B2 AuZn: calculated and measured properties

### C44
| source | value | notes |
|---|---|---|
| r²SCAN | 51.87 GPa | calculated |
| PET-MAD-S 1.6 (machine-learned potential) | 48.07 GPa | calculated |
| LDA | 59.54 GPa | calculated |
| BLYP | 18.27 GPa | calculated |
| CHGNet 0.3.0 (machine-learned potential) | 9.58 GPa | calculated |
| PBE+D3(BJ) | 59.67 GPa | calculated |
| rVV10 | 38.69 GPa | calculated |
| PET-OMat-S (machine-learned potential) | 42.69 GPa | calculated |
| PBE+D4 | 57.73 GPa | calculated |
| MACE-MPA-0 (machine-learned potential) | 41.15 GPa | calculated |
| PBE | 46.88 GPa | calculated |
| PBEsol | 57.89 GPa | calculated |
| RPBE | 40.81 GPa | calculated |
| SevenNet-l3i5 (machine-learned potential) | 9.25 GPa | calculated |
| experiment | 66.6 GPa | single crystal, 0 K, resonant ultrasound spectroscopy |

### Melting point
| source | value | notes |
|---|---|---|
| PBEsol | 833.5 K | calculated |
| experiment | 751 °C, or 1024 K | β, CsCl type |
| experiment | 760 °C, or 1033 K | - |
| experiment | 744 °C, or 1017 K | - |

### Formation energy
| source | value | notes |
|---|---|---|
| AM05 | -0.232 eV/atom | calculated |
| OFR2 | -0.201 eV/atom | calculated |
| SevenNet-l3i5 (machine-learned potential) | -0.217 eV/atom | calculated |
| r2SCAN+rVV10 | -0.221 eV/atom | calculated |
| PET-OMAD-S (machine-learned potential) | -0.232 eV/atom | calculated |
| PBE | -0.22 eV/atom | calculated |
| revTPSS | -0.232 eV/atom | calculated |
| WC | -0.251 eV/atom | calculated |
| PBEsol | -0.222 eV/atom | calculated |
| LDA | -0.243 eV/atom | calculated |
| r²SCAN | -0.222 eV/atom | calculated |
| HSE06 | -0.251 eV/atom | calculated |
| PET-OMat-S (machine-learned potential) | -0.221 eV/atom | calculated |
| MACE-MPA-0 (machine-learned potential) | -0.211 eV/atom | calculated |
| experiment | -46.1 kJ/mol, or -0.239 eV/atom | formation enthalpy, 298 K |

### Superconducting temperature
| source | value | notes |
|---|---|---|
| r2SCAN, by Allen and Dynes formula | 1.7 K | calculated |
| r2SCAN, by McMillan's formula | 1.6 K | calculated |
| r²SCAN | 1.4 K | calculated |
| experiment | 0.4 K | CsCl type |

### Lattice constant a
| source | value | notes |
|---|---|---|
| r²SCAN | 3.151 Å | calculated |
| PBEsol | 3.129 Å | calculated |
| PBE | 3.187 Å | calculated |
| experiment | 3.147 Å | diffraction |
| experiment | 3.157 Å | CsCl type |
| experiment | 3.15 Å | β' cP2 |
| experiment | 3.12 Å | B2 |

### Volume
| source | value | notes |
|---|---|---|
| PBE+D4 | 15.54 Å³/atom | calculated |
| SCAN | 15.37 Å³/atom | calculated |
| PBEsol | 15.32 Å³/atom | calculated |
| PBE+D3 | 15.86 Å³/atom | calculated |
| rVV10 | 16.54 Å³/atom | calculated |
| HSE06 | 15.87 Å³/atom | calculated |
| SevenNet-0 (machine-learned potential) | 16.38 Å³/atom | calculated |
| LDA | 14.91 Å³/atom | calculated |
| PET-MAD-S 1.6 (machine-learned potential) | 15.6 Å³/atom | calculated |
| r²SCAN | 15.63 Å³/atom | calculated |
| r2SCAN+rVV10 | 15.37 Å³/atom | calculated |
| PBE | 16.18 Å³/atom | calculated |
| vdW-DF | 17.23 Å³/atom | calculated |
| PET-OMat-S (machine-learned potential) | 16.16 Å³/atom | calculated |
| experiment | 16.23 Å³/atom | diffraction |
| experiment | 15.48 Å³/atom | diffraction |
| experiment | 15.58 Å³/atom | diffraction |

### C12
| source | value | notes |
|---|---|---|
| SevenNet-l3i5 (machine-learned potential) | 126.4 GPa | calculated |
| PBEsol | 139.9 GPa | calculated |
| CHGNet 0.3.0 (machine-learned potential) | 102 GPa | calculated |
| PET-OMAD-S (machine-learned potential) | 127.6 GPa | calculated |
| PET-MAD-S 1.6 (machine-learned potential) | 97.73 GPa | calculated |
| PET-OMat-S (machine-learned potential) | 106.5 GPa | calculated |
| rVV10 | 108.2 GPa | calculated |
| WC | 137.4 GPa | calculated |
| r²SCAN | 132.4 GPa | calculated |
| LDA | 155.6 GPa | calculated |
| RPBE | 99.25 GPa | calculated |
| MACE-MPA-0 (machine-learned potential) | 118.2 GPa | calculated |
| PBE+D4 | 133.2 GPa | calculated |
| PBE | 115.8 GPa | calculated |
| experiment | 133.9 GPa | single crystal, experiment |
| experiment | 126.3 GPa | single crystal, ultrasonic pulse echo |

### C11
| source | value | notes |
|---|---|---|
| r²SCAN | 144 GPa | calculated |
| RPBE | 107.7 GPa | calculated |
| LDA | 167.8 GPa | calculated |
| WC | 150.8 GPa | calculated |
| CHGNet 0.3.0 (machine-learned potential) | 102.5 GPa | calculated |
| PBEsol | 150 GPa | calculated |
| PET-OMAD-S (machine-learned potential) | 135.3 GPa | calculated |
| PET-OMat-S (machine-learned potential) | 114.2 GPa | calculated |
| SevenNet-0 (machine-learned potential) | 106.5 GPa | calculated |
| rVV10 | 115.6 GPa | calculated |
| BLYP | 87.11 GPa | calculated |
| PBE+D3(BJ) | 144.4 GPa | calculated |
| PBE+D4 | 144.3 GPa | calculated |
| PBE | 124.3 GPa | calculated |
| experiment | 141.8 GPa | single crystal, ultrasonic pulse echo |

### Heat capacity at 300 K
| source | value | notes |
|---|---|---|
| PBEsol, quasi-harmonic to first order, at constant pressure | 52.8 J/(K mol AuZn) | calculated |
| PBEsol | 52.22 J/(K mol AuZn) | calculated |
| PET-OMAD-S (machine-learned potential) | 52.08 J/(K mol AuZn) | calculated |
| PBEsol, quasi-harmonic to first order, at constant pressure, with the electrons' part, if any | 52.8 J/(K mol AuZn) | calculated |
| experiment | 52.6 J/(mol K) | heat capacity, 298 K |

### Band gap
| source | value | notes |
|---|---|---|
| HSE06 | 0.00 eV | calculated |
| revTPSS | 0.00 eV | calculated |
| vdW-DF | 0.00 eV | calculated |
| PBEsol | 0.00 eV | calculated |
| r2SCAN+D3(BJ) | 0.00 eV | calculated |
| WC | 0.00 eV | calculated |
| LDA (VWN) | 0.00 eV | calculated |
| WC+SOC | 0.00 eV | calculated |
| BLYP | 0.00 eV | calculated |
| PW91 | 0.00 eV | calculated |
| PBE+D3 | 0.00 eV | calculated |
| LDA | 0.00 eV | calculated |
| PBE | 0.00 eV | calculated |
| RPBE | 0.00 eV | calculated |
| experiment | 0 eV | CsCl type, a metal, no gap |